Computed values

Within HSE06 hybrid DFT, an Al-site vacancy in SnAl4Se7 (Pc, monoclinic) (on the 2a site, fractional coordinates 0.5, 0.07, 0.0) (remark: further charges may be stable) is found to have an ε(-1/-3) − E_v of 1.74 eV and an E_c − ε(-1/-3) of 1.47 eV. Sn2CdBeAs4 (I-42m, tetragonal) was studied in r2SCAN+rVV10, where its ΔE(VB1–VB2) equals 0.00 eV. Within r2SCAN meta-GGA, K4TlPu3O12 (Fmmm) is found to have an n-type DOS effective mass of 3.8 m_e, a CB effective density of states at 300 K of 1.8e+20 cm^-3, an energy difference from the first conduction band to the next with the same spin of 0.07 eV, a hole mass of 8.0 m_e, a valence band DOS mass of 9.2 m_e and an effective density of states for holes at T = 300 K of 7e+20 cm^-3. Within r2SCAN with HSE06 band edges, Be-site Li in wurtzite BeSe (P63mc, hexagonal) (remark: further charges may be stable) is found to have a zero-phonon line for electron capture in charge state 0 of 3.90 eV. Within r2SCAN+SOC, the (110) surface of Nb3IrPt2 (P4/mmm) (7.9 Å film) (remark: doubtful: it includes the strain energy of another functional's geometry) is found to have a surface energy of 2.69 J/m2. Within r2SCAN meta-GGA, NbRuMgO6 (P42nm, tetragonal) is found to have a bulk modulus of 188 GPa. Within PBEsol+DMFT at 600 K with a fixed double counting, TiNiSi-type NiMnSi is found to have a magnetic-ion character at the poorer band edge in DMFT, set to 0 if gapless or if a wide band determines the gap of 0.00 %. TiPdSe2 (P21/c, monoclinic) was studied in r2SCAN+rVV10, where its g(E_F) equals 0.042 per eV per atom. Ba2LaO3 (Immm) was studied in DFT (PBEsol), where its V/N equals 19.1 Å3/atom. SrCF (C2/m, monoclinic) was studied in PBEsol+D3(BJ) (remark: doubtful: it includes the strain energy of another functional's geometry), where its formation energy equals -1.95 eV atom⁻¹. La2O2S (P63/mmc) was studied in r2SCAN meta-GGA, where its bulk modulus equals 104 GPa. Within r2SCAN+rVV10, MgGaAlTe2Se2 (P1) is found to have a root-mean-square displacement of selenium atoms along a at 298 K of 0.113 Å, an rms displacement u_rms of Se along [010] at T = 298 K of 0.116 Å and a square root of the c-axis mean-square displacement (MSD) of Se at 298 K of 0.109 Å. Within DFT (PBEsol), InTi4N2S (P-6m2, hexagonal) (-1.2% equibiaxial strain in (11-20)) is found to have a density of states within about 0.2 eV of the Fermi energy of 0.503 states/eV per atom, a strain-induced change in total energy of 4.130 meV/atom and an average in-plane normal stress (+ tensile, − compressive) of -4.334 GPa. Within r2SCAN meta-GGA, CuPtLaGe2 (P4/nmm, tetragonal) is found to have an avg. Im ε_inter for λ from 800 to 2500 nm of 24. Within WC, AuCaBaP (F-43m, cubic) is found to have a conduction-band effective mass of 0.13 m_e. LaC2 (C2/m, monoclinic) was studied in PET-OMat-S (machine-learned potential), where its bulk modulus equals 72 GPa. In the lab, LaC2 (tetragonal CaC2-type, I4/mmm) shows a bulk modulus of 76.3 GPa (300 K, synchrotron powder XRD in diamond anvil cell). Al23Ni6Yb4 (C2/m, monoclinic) was studied in r2SCAN meta-GGA, where its shortest Ni–Al distance equals 2.33 Å, its shortest Al–Al bond length equals 2.59 Å and its shortest Yb–Al distance equals 2.98 Å. P-site Si in CaSrP2 (P-62m, hexagonal) (2e site at (0, 0, 0.19), most favorable growth conditions for the defect) was studied in r2SCAN+rVV10 with HSE06 band edges, where its defect formation energy at the valence band maximum (q = +2) equals 2.62 eV, its defect formation energy at the valence band maximum (q = +1) equals 2.12 eV, its defect formation energy at the valence band maximum (q = 0) equals 2.32 eV and its defect formation energy at the valence band maximum (q = -1) equals 2.93 eV. SnGaBa2As (P21/m, monoclinic) (evaluated at temperature T = 300 K) was studied in r2SCAN+rVV10, where its cutoff frequency for 50% of the phonon heat transport equals 31 1/cm and its cutoff frequency for 90% of the phonon heat transport equals 74 1/cm. the (112) LaYAs2O8 surface (I-4, tetragonal) (O termination above 2 O, from the bulk band edges) was studied in HSE06 hybrid DFT, where its surface electron affinity χ equals 2.40 eV. Within r2SCAN meta-GGA, Ga16Fe3Sc4 (P4/mmm, tetragonal) is found to have a modulus of elasticity in shear of 52.1 GPa, an elastic modulus (E) of 132 GPa, a Poisson coefficient of 0.27, a density of 6.48 g/cm3, a B of 94.2 GPa and a universal elastic anisotropy (A_U) of 0.23. Ni2ScLaSi4 (Amm2, orthorhombic) was studied in r2SCAN meta-GGA (remark: metallic, and in good metals electrons carry most of the heat), where its B/G equals 1.95, its P-wave velocity V_P equals 6.34 km/s, its v_t equals 3.50 km/s, its mean sound velocity v_m equals 3.90 km/s, its θ_Debye equals 457 K and its minimal lattice thermal conductivity (k_min) equals 1.1 W/(m·K). PbHfCl6 (P-31c) was studied in HSE06 hybrid DFT, where its computed band gap E_g equals 4.95 eV. Ca8As5Cl (I-4, tetragonal) was studied in r2SCAN+rVV10, where its formation energy equals -1.56 eV atom⁻¹. Tc2ScSiC (Cmcm, orthorhombic) was studied in r2SCAN meta-GGA, where its density equals 6.67 g/cm3, its energy relative to competing phases equals 46 meV/atom, its crystal binding energy relative to isolated atoms equals 6.30 eV atom⁻¹ and its total density of states (TDOS) at E_F equals 0.58 per eV per atom. fluorite-type Al2Au was studied in HSE06 hybrid DFT, where its V/N equals 18.2 Å3/atom. When it is measured, the volume is 18.00 Å³/atom (diffraction). Within DFT-LDA, SnMg2SiN4 (I-42m, tetragonal) is found to have a direction-averaged optical dielectric constant of 5.309, a directionally averaged long-wavelength refractive index of 2.304 and a double refraction (n_e − n_o) of -0.189. In on Cd's site in Cd7ZnTe8 (F-43m) (site 4a at 0 0 0, in the growth that favours it most) was studied in r2SCAN+rVV10 with HSE06 band edges (remark: further charges may be stable), where its defect formation energy at the valence band maximum (q = +1) equals -0.84 eV, its defect formation energy at the valence band maximum (q = 0) equals 0.75 eV and its defect formation energy at the valence band maximum (q = -1) equals 2.61 eV. CuYC (C2/m, monoclinic) was studied in r2SCAN meta-GGA, where its second-order elastic constant C11 equals 187 GPa, its second-order elastic constant C12 equals 90.3 GPa, its second-order elastic constant C13 equals 109 GPa, its second-order elastic constant C22 equals 143 GPa, its second-order elastic constant C23 equals 67.4 GPa and its second-order elastic constant C33 equals 119 GPa. Within r2SCAN meta-GGA, Sn4SeS3 (Pm, monoclinic) (remark: signs depend on the cell's orientation) is found to have a d33 (SHG) of -15.2 pm/V, a d12 (SHG) of 12.4 pm/V, a d11 (SHG) of 6.66 pm/V, a d32 (SHG) of 6.30 pm/V, a d31 (SHG) of 2.06 pm/V and a d13 (SHG) of 0.94 pm/V. Co5Ge (Amm2) was studied in MACE-MPA-0 (machine-learned potential), where its maximum phonon frequency at Γ (simulation cell) equals 248.2 1/cm. Within r2SCAN+rVV10, BaHgNpBr6 (P312) is found to have a magnitude of the Br quadrupole coupling constant of 73.8 MHz and a highest zero-field quadrupole resonance frequency of the Br nuclei of 39.1 MHz.